Calculated properties

NiO9P3Rb (R3, #146), on the lattice of KNiP3O9 by PBE → largest spin moment on one atom 1.640 μB
F6Rb2S (C2/m, #12) by r2SCAN → energy above competing phases 18 meV/atom
In3NAs2 (I-4m2) by PBEsol → volume 23.3 Å³/atom
Mo2RbS3W (Pm, #6) by r2SCAN+rVV10 → bulk modulus 42 GPa
AuRh2Sc3 (P-3m1, #164) by LDA (remark: doubtful: it includes the strain energy of another functional's geometry) → energy of mixing from ScRh and ScAu in the Pm-3m structure 54.32 meV/atom
BiGdO6Sr2 (P21/c, #14) by r2SCAN → density 7.00 g/cm³, energy above competing phases -42 meV/atom, cohesive energy 5.32 eV/atom
Li3Al2 (R-3m) by PBEsol → resistivity from phonons at 300 K (in the basal plane) 9.245 μΩ cm, resistivity from phonons at 300 K (along c) 11.67 μΩ cm, electron-phonon coupling constant λ 0.264, electrons' mean free path at 300 K 16.92 nm
Ba2N (R-3m) by r2SCAN → density 4.490 g/cm³, mean distance to the nearest neighbour 2.753 Å, lattice constant a 4.012 Å, lattice constant c 22.97 Å, mean distance from the Ba site to its 3 nearest neighbours 2.753 Å; vs expt.: a = 4.029, c = 22.425 Å (293 K)
vacancy-ordered double perovskite Rb2ZrCl6 (Fm-3m) by r2SCAN+rVV10 → highest vibration at Γ, without the longitudinal shift 334 cm⁻¹, strongest Raman line between 120 and 400 cm⁻¹ 165 cm⁻¹, scattering efficiency of the strongest Raman line between 120 and 400 cm⁻¹ 299.7 10⁻⁹ per cm and steradian, scattering efficiency of all the Raman lines between 120 and 400 cm⁻¹, longitudinal ones aside 486.0 10⁻⁹ per cm and steradian, share of the strongest Raman line between 120 and 400 cm⁻¹ in the area of all above 50 cm⁻¹, longitudinal ones aside 59 %
Ca2La2Sb3 (I213, #199) by r2SCAN → net magnetic moment 0.14 μB/atom
CMoN2Ta2 (Amm2, #38) by PET-OMat-S (machine-learned potential) → lowest optical phonon at the zone centre (negative if imaginary) 166.6 cm⁻¹
CsCu6NaS4 (C2/m, #12) by r2SCAN → volume 18.0 Å³/atom
C2NbTi (I41/amd, #141) by r2SCAN → formation energy -0.85 eV/atom
AcICl3 (P21/m) by r2SCAN+rVV10 → density 4.72 g/cm³, cohesive energy 4.16 eV/atom
ClO4V (Cmc21, #36) by r2SCAN+rVV10 → lowest optical vibration -59 cm⁻¹, highest vibration at Γ, with the longitudinal shift 1071 cm⁻¹
AlLiSi (F-43m, #216) by PBEsol → shear modulus (Hill average) 54.59 GPa, Young's modulus (Hill average) 128.2 GPa, elastic constant C11 129.2 GPa, elastic constant C12 33.92 GPa, elastic constant C44 59.77 GPa, Poisson's ratio (Hill average) 0.175
CuAu-ordered AlAs2Ga by PET-OMAD-S (machine-learned potential) → volume 22.8 Å³/atom
Pb2MgWO6 (R3) by r2SCAN → net magnetic moment 0.00 μB/atom
antifluorite rubidium selenide (Fm-3m, #225), +1.2% biaxial strain in the (001) plane by GW (G0W0@PBE) → calculated smallest direct gap 3.551 eV
C2VZr (R3m, #160) by MACE-MPA-0 (machine-learned potential) → lowest optical phonon at the zone centre (negative if imaginary) 124.6 cm⁻¹
CaCu3Sn4O12 (Im-3) by r2SCAN → net magnetic moment 0.15 μB/atom
rhombohedral lanthanum oxyfluoride by PBEsol → lowest optical phonon at the zone centre (negative if imaginary) 101.7 cm⁻¹, mean lattice thermal conductivity at 300 K 6.899 W/(m K), lattice thermal conductivity across the c axis at 300 K 8.024 W/(m K), lattice thermal conductivity along the c axis at 300 K 4.652 W/(m K), mean lattice thermal conductivity at 300 K with a single isotope of each element 6.900 W/(m K)
O8Ta2TiZn (P2, #3) by r2SCANh → formation energy -2.94 eV/atom
GaH2K2Zn (R3m, #160) by r2SCAN → net magnetic moment 0.00 μB/atom
rock-salt CsF (Fm-3m), +4.5% biaxial strain in the (001) plane by PBEsol → lowest optical phonon at the zone centre (negative if imaginary) 59.50 cm⁻¹, mean electronic relative permittivity 2.329, long-wavelength refractive index (mean over directions) 1.526, birefringence (extraordinary less ordinary index) 0.020; vs expt.: unstrained CsF (Fm-3m): electronic permittivity = 2.16; unstrained CsF (cubic, Fm-3m): refractive index = 1.474 (at 750 nm)
fluorite-type mercuric fluoride, at 3 GPa by r2SCAN → volume 14.0 Å³/atom; vs expt.: HgF2 (Fm-3m) at ambient pressure: volume = 14.17 Å³/atom (diffraction)
LaGa2Ge2 (I4/mmm) by PBE → net magnetic moment 0.00 μB/atom
four-coordinate vacancy next to Si in the HfO2 layer of a HfO2 (3.5 nm)/SiO2 (3.2 nm) stack by VASP (PBEsol, Makov-Payne) → memory window 4.30 V, log10 of the retention time in s 7.83, log10 of the erase time in s -0.242
Al2N3Sc (I-4m2, #119) by r2SCAN → formation energy -1.65 eV/atom
radium telluride (Fm-3m, #225), no spin by r2SCAN → density 6.13 g/cm³, cohesive energy 3.87 eV/atom
LiNaO (F-43m, #216) by PBE → calculated band gap 2.95 eV
Ru3Te3Tl (P63/m, #176) by r2SCAN+rVV10 → calculated band gap 0.00 eV